Calculations on fcc Cu (under 3 GPa pressure) with SCAN yield a volume of 11 Å³ per atom. Experimentally, Cu (Fm-3m) at ambient pressure has a volume of 11.50 Å³/atom (diffraction). With HSE06, we obtain for ZnLa2Na2O5 (P3m1) a computed band gap of 3.5 eV. With r2SCAN+rVV10, we obtain for zincblende CuI a density of 5.91 g/cm³, an energy above competing phases of 26 meV/atom and a cohesive energy of 2.96 eV/atom. In experiments on it, the density is 5.65 g/cm³ (298 K) and the cohesive energy is 2.65 eV per atom. With r2SCAN+U, we obtain for FeReO5 (C2/c) a density of 4.98 g/cm³. With r2SCAN, we obtain for BaSr3O8 (Cmmm) a volume of 15 Å³ per atom. With r2SCAN+rVV10, we obtain for Ga2Ca3As4 (C2/c) a mean mass of the heavier carrier of 0.47 mₑ. With r2SCAN, we obtain for LiSbO2 (C2/c) a formation energy of -1.7 eV per atom. Calculations on B2O3 (C2) with r2SCAN+rVV10 yield a density of 1.70 g/cm³, an energy above competing phases of 60 meV/atom and a cohesive energy of 6.75 eV/atom. Experiment gives B2O3 (amorphous) a density of 1.83 g/cm³. Experiment gives B2O3 (phase not stated) a cohesive energy of 3145.7 kJ/mol (298 K, standard enthalpy of atomisation). Calculations on V2MnO5 (C2/c) with r2SCAN+U yield a density of 4.64 g/cm³ and an energy above competing phases of 16 meV/atom. Calculations on A15 AuZr3 with LDA yield a volume of 20 Å³ per atom. In the lab, AuZr3 (Pm-3n) shows a volume of 20.64 Å³/atom (diffraction). Calculations on δ-YH2 (Fm-3m) with r2SCAN yield a phonon-limited resistivity at 300 K along the best direction in r2SCAN of 15.97 μΩ cm, a ratio of the highest to the lowest resistivity by direction in r2SCAN of 1, a phonon-limited resistivity at 77 K by Ziman's formula in r2SCAN of 2.08 μΩ cm, a rise of the phonon-limited resistivity with temperature at 300 K in r2SCAN of 0.41 % per K, a Drude lifetime of the electrons at 300 K in r2SCAN of 13.6 fs and a plasma energy in r2SCAN of 4.75 eV. In the lab, YH2 (Fm-3m) shows a plasma energy of 4.45 eV (film, ellipsometry). With PET-OMat-S (machine-learned potential), we obtain for BeK4Sb2 (R-3m) an elastic constant C44 of 2.09 GPa, a Poisson's ratio (Hill average) of 0.347, a longitudinal speed of sound in a polycrystal of 2.841 km/s, a transverse speed of sound in a polycrystal of 1.376 km/s and an elastic Debye temperature of 133.2 K.